Ta6CN2 [P312] | GGA-PBEsol | V/N: 13.2 A^3/atom
Al3Ni2CoY3 [#189] | GGA-PBEsol | V/N: 17.5 A^3/atom
hexagonal Al4SiC4, pressure: 1.5 GPa | HSE | V/N: 11.1 A^3/atom [experiment: Al4SiC4 (P63mc) at ambient pressure: volume = 11.20 Å³/atom (298 K, diffraction)]
Sn2AlSe5F [#10] | r²SCAN+rVV10 | V/N: 24.6 A^3/atom
ordered In0.2Ga0.8P0.6As0.4 [#160], +0.5% uniaxial deformation along [11-20] | SevenNet-0+D3(BJ) (machine-learned potential) | V/N: 22.2 A^3/atom
ordered Mg0.5Cd0.5S [#160], +1% uniaxial deformation along [0001] | revTPSS | V/N: 24.4 A^3/atom
TaTiMg2N4 [#10] | r²SCAN | V/N: 10.1 A^3/atom
InTa2Se2S2 [#8] | PET-OMat-S (machine-learned potential) | V/N: 23.7 A^3/atom
Ta [Fm-3m] | rSCAN | V/N: 18.6 A^3/atom [experiment: Ta (P-421m): volume = 18.41 Å³/atom (diffraction)]
CuTa2O6 [P21/c] | r²SCAN+U | V/N: 11.4 A^3/atom
RhCdF6 [#148] | HSE | V/N: 14.8 A^3/atom
Al2CuCr [#123] | r²SCAN | V/N: 13.6 A^3/atom